First-principles data

Within r2SCAN, a Sb-on-Ge substitution (site 1 of 2) in hafnium cobalt germanide (HfCo4Ge6) in I-42m (1 in 18) is found to have an energy of substitution of 1.03 eV.
the Ba-Sr-Sn compound BaSr2Sn6 in P6/mmm was studied in r2SCAN, where its R(450 nm) equals 44 %, its R(550 nm) equals 52 %, its R(633 nm) equals 55 % and its R(650 nm) equals 54 %.
C6H6AgNO2 in P2_1/c was studied in r2SCAN+rVV10, where its average Ag Bader charge equals 0.73 e, its average C Bader charge equals 0.46 e, its average O Bader charge equals -1.22 e, its average N Bader charge equals -1.37 e and its average H Bader charge equals 0.05 e.
A random alloy of ZrGe0.35Si0.65O4 in I41/a was studied in HSE06, where its calculated band-gap energy equals 5.96 eV.
the Hf-Au-Zn compound HfAuZn2 in Cmcm was studied in r2SCAN, where its N(EF) equals 0.57 per eV per atom.
Within r2SCAN+rVV10, P42/mnm MoO2(100) on R-3m Bi(01-12) is found to have a work of separation W_sep of 0.49 J/m2, a smallest cross-interface atomic separation of 2.76 Å and a contact potential difference Φ(MoO2) − Φ(Bi) of 2.02 eV.
Within r2SCAN, Ir-193 Moessbauer spectrometry of Zr-Ir-Zn compound ZrIr2Zn in P4/mmm is found to have an Ir Mössbauer shift δ (w.r.t. Ir metal) of 0.24 mm/s.
Within r2SCAN, the Y-Pt-Ga compound Y2Pt9Ga in P4/mmm is found to have a bulk elastic modulus of 200 GPa.
the Nb-V-Mo compound Nb2VMo in Fm-3m was studied in AM05, where its average DOS within approximately ±0.2 eV of the Fermi level equals 1.216 states/eV per atom and its mean Fermi speed equals 5.077 10⁵ m/s.
MnNbPdSe4 in Cm was studied in r2SCAN, where its elastic tensor component C46 equals -6.9 GPa.
the W-Ru-Co-Cu compound W4Ru2CoCu in Amm2 (-1% uniaxial strain along [001]) was studied in r2SCAN, where its average DOS within approximately ±0.2 eV of the Fermi level equals 0.638 states/eV per atom and its tension-positive uniaxial stress equals -3.205 GPa.
calcium platinum oxide (CaPt2O4) in P4_2/mmc was studied in r2SCAN, where its volume equals 13.2 Å³/atom.
Within r2SCAN+rVV10 with HSE06 band edges, lead selenide (100) (Fm-3m) grown on gadolinium indate (10-10) (P6_3cm) (remark: 4f levels left out) is found to have a hole barrier from PbSe into GdInO3 of 2.65 eV.
the Mg-Co compound MgCo in P4/nmm was studied in r2SCAN + spin-orbit coupling, where its orbital moment μL of Co for spins parallel to the a axis equals 0.081 μ_B.
strontium calcium antimonide (Sr5Ca5Sb6) in Amm2 was studied in r2SCAN+rVV10, where its elastic tensor component C11 equals 58.1 GPa, its elastic tensor component C12 equals 13.8 GPa, its elastic tensor component C13 equals 13.6 GPa, its elastic tensor component C22 equals 90.3 GPa, its elastic tensor component C23 equals 26.9 GPa and its elastic tensor component C33 equals 92.5 GPa.
Holes in CaHAsO4·2H2O in Cc was studied in r2SCAN + spin-orbit coupling (remark: The holes are so heavy that they may hop rather than move in bands, which the calculation assumes), where its largest ratio of power factor to scattering time at room temperature equals 6.6 ×10¹⁰ W/(m K² s), its largest ratio of power factor to scattering time at 600 K equals 7.2 ×10¹⁰ W/(m K² s) and its largest ratio of power factor to scattering time at 900 K equals 7.0 ×10¹⁰ W/(m K² s).
Within r2SCAN, ScZr3 in Pmmn is found to have a real part of the dielectric function at 633 nm of -0.99 and an imaginary part of the relative permittivity at 633 nm of 27.
Within r2SCAN+rVV10 with HSE06 band edges, beryllium telluride (100) (F-43m) grown on copper(I) bromide (100) (F-43m), coincidence cell 2 (remark: not checked against measurements) is found to have a hole barrier from BeTe into CuBr of 0.16 eV and an electron barrier from CuBr into BeTe of 0.36 eV.
Within r2SCAN+rVV10, Tl4TiO4 in P21/c is found to have a mass per unit volume of 7.83 g/cm³, an E_hull (compound itself excluded from the hull) of 20 meV/atom and an E_coh per atom of 4.46 eV/atom.
Within PBEsol, cobalt nickel vanadium silicide (CoNiVSi3) in I2_12_12_1 is found to have an isotropic shear modulus μ (Hill approximation) of 95.84 GPa, a VRH-averaged elastic modulus E of 246.3 GPa, a highest phonon frequency at q = 0 for the cell used in the calculation of 419.9 cm-1, an enthalpy of mixing ΔH_mix from the P-4m2 end members Co2VSi3 and Ni2VSi3 of -42.94 meV/atom, an isotropic Poisson ratio (VRH) of 0.285 and a longitudinal wave velocity of the polycrystalline aggregate of 7.663 km/s.
the La-Au-Zn-Al compound LaAuZn2Al in Imm2 was studied in LDA, where its average DOS within approximately ±0.2 eV of the Fermi level equals 0.631 states/eV per atom.
Within r2SCAN, strontium calcium aluminum oxide (SrCaAl4O8) in Imm2 is found to have an energy above the ground-state hull of 7 meV/atom, an E_coh per atom of 6.24 eV/atom and a mass per unit volume of 3.40 g/cm³.
Within r2SCAN+U, α-sodium cobalt oxide is found to have a first moment of the normalized sodium partial phonon density of states of 252 cm-1, a first moment of the normalized cobalt partial phonon density of states of 346 cm-1 and a first moment of the normalized oxygen partial phonon density of states of 509 cm-1.
ScSbS3 in P2_1/m was studied in r2SCAN + spin-orbit coupling (remark: The undoped crystal's own electrons and holes change the coefficient by 10 μV/K or more up to 10¹⁸ per cm³ at 900 K, and the second set's often at heavier doping and lower temperature too. Those values hang on the gap, and on giving electrons and holes the same relaxation time. r2SCAN usually makes a gap too narrow. HSE06 gives these bands a gap of 1.31 eV), where its S (undoped, τ ∝ 1/DOS, 600 K) equals 420 uV/K and its S (undoped, τ ∝ 1/DOS, 900 K) equals 287 uV/K.
Within r2SCAN+rVV10, barium gold tin arsenide (BaAuSn2As) in Cmcm is found to have an As-site Vzz of 29.9 ×10²¹ V/m², an EFG asymmetry parameter η at the As site of 0.05, a modulus of the arsenic nuclear quadrupole coupling e²Qq/h of 225 MHz and a highest-frequency As NQR line of 112 MHz.
Within HSE06 with spin-orbit coupling where it matters, over all directions, silver zinc indium selenide (AgZnInSe3) in C222_1 (carriers: both) is found to have an electron band mass of 0.12 m0.
bismuth manganese vanadium oxide (BiMnVO5) in P-1 was studied in HSE06, where its calculated min. direct gap equals 2.27 eV and its calculated electronic band gap Eg with SOC included equals 2.18 eV. In the lab, it shows a band gap of 1.8 eV (powder, diffuse reflectance).
rhodium iridium telluride (Rh2IrTe6) in C2/m was studied in r2SCAN, where its Drude plasma frequency equals 2.04 eV, its rms electron group velocity at EF equals 4.91 ×10⁵ m/s, its resistivity–mean free path product (ρλ) equals 61.7 ×10⁻¹⁶ Ω m², its smallest principal plasma frequency equals 1.08 eV, its maximum plasma energy ħω_p equals 2.38 eV and its ρ0λ along the best axis equals 43.4 ×10⁻¹⁶ Ω m².
the Zr-Ti-Ir compound Zr2Ti3Ir in R-3m was studied in r2SCAN, where its Zr-4d N(EF) per eV per Zr atom equals 0.72, its Ti-3d N(EF) per eV per Ti atom equals 1.29 and its Ir-5d N(EF) per eV per Ir atom equals 0.12.
Na3GeTaSi3O12 in Ia-3 was studied in a fit to the RPA's screening (on r2SCAN's bands), where its inverse screening length μ equals 1.40 Å⁻¹.
cobalt platinum oxide (CoPt3O6) in Cmmm (at 300 K) was studied in r2SCAN+U, where its median mean free path of heat carriers equals 120 nm, its median speed of heat-carrying phonons equals 3.0 km/s and its median phonon scattering time for heat-carrying modes equals 35 ps.
the Y-Sc-Ag-Ga compound YScAgGa in F-43m was studied in r2SCAN, where its R(450 nm) equals 43 %, its R(550 nm) equals 44 %, its R(633 nm) equals 49 % and its R(650 nm) equals 50 %.